First-principles data

GdWO4Br in P-1 was studied in r2SCAN, where its G equals 20 GPa and its elastic modulus (E) equals 53 GPa.
SnHfRh2 in I4/mmm was studied in r2SCAN, where its color coordinate L* equals 78, its CIELAB red-green coordinate a* equals -3, its b* equals -1 and its chroma (C*ab) equals 3.
Within PET-MAD-S 1.6 (machine-learned potential), SnGe in C2/m (+0.8% biaxial strain parallel to (001)) is found to have an average volume per atom of 29.2 Å3/atom.
Cu3Au-type Mn3Ge (+1.6% biaxial strain parallel to (111)) was studied in LDA, where its N(E) within ~0.2 eV of EF equals 1.398 states/eV per atom, its Fermi velocity averaged over the Fermi surface equals 1.342 10⁵ m/s, its spin polarisation near the Fermi level equals -39.66 % and its maximum spin magnetic moment on a single atom equals 2.226 μ_B. As measured, unstrained Mn3Ge (Pm-3m) has an ordered moment of 0.87 μB (powder, for Mn, saturation magnetisation per Mn).
Within r2SCAN, YNbON2 in P1 is found to have a n(Y 4d) per atom summed over filled states of 1.2, a normalized first moment of the occupied Y 4d projected density of states about the VBM of -2.95 eV, a n(Nb 4d) per atom summed over filled states of 2.8, a normalized first moment of the occupied Nb 4d projected density of states about the VBM of -3.59 eV, a n(O 2p) per atom summed over filled states of 4.9 and a normalized first moment of the occupied O 2p projected density of states about the VBM of -3.49 eV.
Within r²SCAN+U, K2NiF4-type FeSr2O4 is found to have a Sr 4d contribution to N(EF) in states per eV per Sr atom of 0.008, a Fe 3d contribution to N(EF) in states per eV per Fe atom of 0.14 and an O 2p contribution to N(EF) in states per eV per O atom of 0.11.
BiCu6Ca6SbP4 in Amm2 was studied in r²SCAN, harmonic, where its minimum optical phonon frequency at q = 0 (r2SCAN, imaginary given as negative) equals 59 cm^-1, its highest zone-centre mode frequency from r²SCAN, neglecting LO–TO splitting equals 338 cm^-1, its minimum r2SCAN phonon frequency at cell-doubling zone-boundary points (negative if imaginary) equals 49 cm^-1, its r²SCAN minimum phonon frequency (negative if imaginary, otherwise set to 0) equals 0 cm^-1, its highest phonon frequency calculated with r2SCAN equals 339 cm^-1 and its average phonon frequency (r2SCAN) equals 169 cm^-1.
Within r2SCAN, Hf2Ti2MoIr3 in I-4m2 (+1% biaxial strain in the (001) plane, other dimensions held) (remark: doubtful) is found to have an energy relative to the unstrained structure of 4.690 meV/atom.
Within r2SCAN, MnTi2Si2 in Immm is found to have an ε2 at 3 eV excluding the intraband (Drude) term of 14 and an ε2 at 5 eV excluding the intraband (Drude) term of 9.9.
InHg7S6Cl5 in P-1 was studied in MS2, where its computed energy gap equals 1.90 eV. Measurements on InHg7S6Cl5 (triclinic) find a band gap of 2.54 eV.
Li vacancy in KLi4NbO5 in P-1 (site 2i at 0.16 -0.0 0.38) was studied in r²SCAN with HSE06 band edges (remark: further charges may be stable), where its zero-phonon transition energy for electron capture by the q = 0 defect equals 4.04 eV, its lattice relaxation energy for electron capture by the 0 charge state equals 1.45 eV, its avg. phonon energy (e⁻ capture at q = 0) equals 60 meV, its Huang–Rhys factor S (lower bound, electron capture, q = 0) equals 24.2, its classical barrier for nonradiative electron capture in the 0 charge state equals 1.16 eV and its PL peak position for radiative electron capture by the 0 charge state equals 2.59 eV.
AlAs(110) [F-43m] on top of SrZrO3(001) [Pnma] was studied in r²SCAN+rVV10, where its ideal work of separation equals 1.85 J/m^2, its shortest interfacial contact distance equals 1.78 Å and its interface dipole potential equals 2.29 eV.